DFT results

Compound  Space group  Case  Functional  Remark  Result  experiment
Bi6WO12  R-3  substitutional Cl on the O site, site 18f at 0.04 0.17 0.88, in the growth that favours it most  r²SCAN+rVV10 with HSE06 band edges  further charges may be stable  defect formation energy at mid-gap 1.66 eV  -
Co2PtNi  Pmma  -  vdW-DF  -  computed E_gap 0.0 eV  -
copper nickel tin selenide  C2  -  hybrid DFT (HSE06)  -  computed lowest direct bandgap 0.64 eV  Cu2NiSnSe4 (I-4): band gap 1.1 eV (powder, diffuse reflectance)
TlNi2IrO6  R3  -  r²SCAN+U  -  DOS at the Fermi level (SOC included) 0.15 per eV per atom  -
RuNi2Cu  R3m  -  PBEsol+DMFT  -  maximum long-time d-shell magnetic moment in the paramagnetic phase 0.282 μ_B; maximum equal-time d-shell moment 1.555 μ_B; quasiparticle mass renormalization 1.784  -
Ca8Sb5Te  I-4  -  r²SCAN+rVV10  -  ħω_p 1.64 eV; square root of the mean-square Fermi velocity 2.61 ×10⁵ m/s; interconnect figure of merit ρλ 52.4 ×10⁻¹⁶ Ω m²; lowest plasma frequency ω_p 1.64 eV; largest intraband plasma frequency 1.65 eV; resistivity × MFP along the best axis 51.9 ×10⁻¹⁶ Ω m²  -
(NH3OH)Cl  P21/c  -  r²SCAN+rVV10  -  EFG V_zz (N) 8.49 ×10²¹ V/m²; EFG asymmetry parameter η at the N site 0.06; modulus of the nitrogen nuclear quadrupole coupling e²Qq/h 4.20 MHz; max. NQR freq. (N) 3.21 MHz; EFG V_zz (Cl) -1.71 ×10²¹ V/m²; EFG asymmetry parameter η at the Cl site 0.97  -
Ga2AlBSb4  R3m  -  AM05  doubtful: it includes the strain energy of another functional's geometry  formation energy from the elements 0.1 eV/atom  -
C23H12F3NO6S4  P-1  at 2 GPa  OFR2  -  m_e* 4.44 m0  -
MgGeP2(001)/CuBr(100) stack  -  -  r²SCAN+rVV10  -  smallest atom-to-atom distance between the two slabs 2.16 Å  -
dysprosium(III) tungstate  C2/c  -  DFT (r2SCAN)  -  root-mean-square displacement of Dy along one axis at 298 K 0.071 Å; root-mean-square displacement of W along one axis at 298 K 0.076 Å; root-mean-square displacement of O along one axis at 298 K 0.098 Å  -
cubic CdSe(110)/CdZnTe2(100) [zincblende (110)] interface, fit 2  -  -  r²SCAN+rVV10 with dielectric-dependent hybrid r²SCAN band edges  not checked against measurements  band offset VBM(CdSe) − VBM(CdZnTe2) -0.94 eV; band offset CBM(CdSe) − CBM(CdZnTe2) -0.99 eV  -